First-principles data

Compound, Space group, Case, experimental value, Functional, Remark, Theoretical band gap [eV]
tetragonal GaIn2Se4, I-42m, -, -, r2SCAN+rVV10, -, 0.00
monoclinic Hg2P4Sr3, C2/m, -, -, vdW-DF3-opt2, -, 0.00
MnPSe3, C2/m, -, MnPSe3 (R-3): band gap 2.5 eV, HSE06, -, 2.26
tetragonal Cu4Pd, P42/m, (001) in-plane biaxial strain of +1.2%, -, v2-sregTM, -, 0.00
CdO, P63mc, -, "CdO (rock-salt, Fm-3m): band gap 0.8 eV (298 K, indirect)", HSE06, -, 1.02
Mg2Si, Fm-3m, -, band gap 0.77 eV (cubic), HSEsol, -, 0.51
TiV5, Cmmm, "(100) surface, 4.3 Å film", -, LDA, -, 0.00
monoclinic K2S3U, C2/m, -, -, HSE06, -, 2.47
monoclinic C10H4O9Sr2, C2/c, -, -, HSE06, -, 4.19
ThCr2Si2-type Co2LaSi2, I4/mmm, -, -, MS0, -, 0.00
cubic HgOSc3, Pm-3m, -, -, r2SCAN, -, 0.00
C8H13I2NO, P21, -, -, HSE06, -, 3.53
hexagonal Ag3O19Ta7, P63/m, -, -, HSE06, -, 3.14
Ga5N4P, Imm2, -, -, r2SCAN, doubtful: the gap is so narrow that the bands may be crossed or inverted, 0.13
orthorhombic AgBiNpS4, Imma, -, -, HSE06, -, 1.62
tetragonal MnRhZr2, P4/mmm, -, -, HSE06, -, 0.00